Calculated properties

Crystal  Symmetry  Case  Method  Result  measured
cubic antiperovskite K3OI  -  nitrogen substitutional on oxygen  r2SCAN+rVV10 with HSE06 band edges  unpaired electrons (charge +1) 2; unpaired electrons (charge 0) 1  -
Rb3FeS3  Cmce, No. 64  -  r2SCAN+rVV10  field gradient Vzz (Fe) 4.05 ×10²¹ V/m²; field gradient's asymmetry (Fe) 0.53  -
KRbMg3GeP4  P2, No. 3  +1.2% axial strain in the [001] direction  PET-MAD-S 1.6+D3(BJ) (machine-learned potential)  lowest optical phonon at the zone centre (negative if imaginary) 62.26 cm⁻¹  -
orthorhombic LaScO3  -  -  HSE06  theoretical smallest direct gap 5.872 eV  band gap 6.0 eV (onset of optical conductivity)
FeB2O4  P-1  at 600 K  r2SCAN+U  median free path (heat carriers) 6.6 nm; median speed (heat carriers) 4.1 km/s; median lifetime (heat carriers) 1.7 ps  -
FrKAuSb  P21/m, No. 11  -  r2SCAN+rVV10  electron mass (along b) 0.22 m_e; electron mass (along a) 0.43 m_e; electron mass (normal to the ab plane) 1.1 m_e  -
Ga2O3(01-12) (R-3c) deposited on MgSiN2(010) (Pna21)  -  -  r2SCAN+rVV10  work of separation 3.45 J/m²; shortest distance across 1.68 Å; interface dipole 0.736 eV  -
B1 BaS  -  -  HSE06+D3  elastic constant C33 114 GPa; elastic constant C44 18.4 GPa; elastic constant C66 18.4 GPa  -
ReTe2Cl12  P-1, No. 2  +1.2% axial strain in the [001] direction  rev-vdW-DF2  magnetic moment 0.20 μB/atom  -
Sc6NiRu2  Fmmm, No. 69  -  r2SCAN  density 4.99 g/cm³  -
Y2Pd4Ga3Ge  P-4m2, No. 115  neutral palladium antisite on the gallium site (4-fold site), supercell of 30 atoms  HSE06  density of states within about 0.4 eV of the Fermi level 0.437 states/eV per atom  -
CrRh2Pd  R-3m, No. 166  -  r2SCAN  mean spins with what they induce (Cr) 1.78 μB  -